Simulation summary

Formula	Space group	System	observed	Method	Remark	Result
rhombohedral AgMnBr3	R-3, rhombohedral	-	-	r2SCAN+U+rVV10	-	cell volume per atom 26 Å3/atom
orthorhombic AgAuS	Cmcm, orthorhombic	-	-	a learned potential	-	energy of the lowest competing structure from a structure search relative to this crystal (both relaxed with an MLIP only) -19 meV/atom
tetragonal Na2C2	I41/acd, tetragonal	-	-	r²SCAN	-	calculated Kane energy at the minimum direct band gap 0.02 eV
monoclinic AlTaTe4	P2/m, monoclinic	2D slab, 1L	-	PBE+D3(BJ)	-	average nearest-neighbor distance ⟨dNN⟩ 2.768 Å; vertical distance between the top and bottom atoms 3.520 Å; unit-cell parameter a 3.644 Å; lattice parameter b 6.845 Å
orthorhombic MnNiAs	Pmm2, orthorhombic	-	-	MS2	-	mean density of states in a window of roughly ±0.4 eV centred on EF 0.536 states/eV per atom; spin polarization near EF -16.33 %; highest spin magnetic moment among all atomic sites 3.284 Bohr magnetons
cubic WV2Ru	Fm-3m, cubic	lattice parameters set to WMo2Ru values	-	GGA-PBEsol	-	average nearest-neighbor distance ⟨dNN⟩ 2.694 Å; average of the 8 shortest interatomic distances from the V site 2.694 Å
orthorhombic YAlSi	Cmcm, orthorhombic	neutral vacant silicon site, relative to the pure elements, supercell of 36 atoms	-	GGA-PBE	-	E_f 1.5 eV
RhPb	P6/mmm	-	formation enthalpy = -33 kJ/mol (high-temperature direct synthesis calorimetry)	r²SCAN	-	E_f -0.1 eV per atom
Zr2CuGa5	I4/mmm	-	-	r²SCAN	-	cell volume per atom 16 Å3/atom
antifluorite Rb2S	Fm-3m	at 2 GPa	Rb2S (Fm-3m) at ambient pressure: volume = 37.31 Å³/atom (diffraction)	GGA-PBEsol	-	cell volume per atom 34 Å3/atom
Ba7Co2O10	Cmce	-	-	r²SCAN	-	magnetization M 0.0 μB per atom
α-ZrI2	-	-	-	r2SCAN+rVV10	-	mass density 5.94 g/cm3; decomposition energy ΔEd (compound minus competing phases) -57 meV/atom; cohesive energy Ec 4.01 eV per atom
Gd3CBr3	I4132	-	-	r2SCAN+rVV10	-	cell volume per atom 24 Å3/atom
anatase-type ZrO2	I41/amd	-	ZrO2 (fluorite, Fm-3m): thermal conductivity = 2.1 W/(m K)	GGA-PBEsol	doubtful	lattice thermal conductivity in the c direction at 300 K 6.311 W m-1 K-1
tetragonal Zr5MoSb2	I4/mcm, tetragonal	-	-	GGA-PBEsol	-	cell volume per atom 21 Å3/atom
tetragonal Sn2GeSi	P-4m2, tetragonal	under biaxial strain of +3.6% in the (001) plane, other dimensions fixed	-	DFT-LDA	-	strain-induced change in total energy 27.19 meV/atom; average of the two in-plane principal stresses (tension taken as positive) 4.193 GPa
4H-CdI2	-	-	band gap = 3.47 eV (an indirect gap, at an unstated temperature, from the absorption edge)	HSE06+D3	-	calculated band gap 3.1 eV
rhombohedral Ta2MoCo3	R-3m, rhombohedral	-	-	GGA-PBE	-	mass density 12.75 g/cm3; decomposition energy ΔEd (compound minus competing phases) 72 meV/atom; cohesive energy Ec 6.42 eV per atom; total density of states (TDOS) at EF 1.04 per eV per atom
orthorhombic Sc3Ru2Si3	Cmcm, orthorhombic	-	-	GGA-PBE	-	calculated band gap 0.0 eV
cubic Zn3HgSe4	P-43m, cubic	-	-	PET-OMAD-S (machine-learned potential)	-	incompressibility 59 GPa
Mn4Pt3CuSb4	P-43m	-	-	r²SCAN	-	mass density 9.52 g/cm3; decomposition energy ΔEd (compound minus competing phases) -1 meV/atom; cohesive energy Ec 4.16 eV per atom; total density of states (TDOS) at EF 0.23 per eV per atom
cubic ScTaRh2	Fm-3m, cubic	-	-	r²SCAN	-	E_f -0.7 eV per atom
rhombohedral PtGaO2	R-3m, rhombohedral	-	-	r2SCAN+rVV10	-	smallest eigenvalue of the plasma frequency tensor 0.49 eV; solar-weighted absorptance of a planar surface 54 %; negative of the ratio of the real to the imaginary part of the permittivity at 633 nm 0.00; reflectance at 633 nm 36 %
monoclinic Cu2TaPN4	Pc, monoclinic	-	-	r2SCAN+rVV10	-	mass density 7.48 g/cm3; decomposition energy ΔEd (compound minus competing phases) 92 meV/atom; cohesive energy Ec 5.43 eV per atom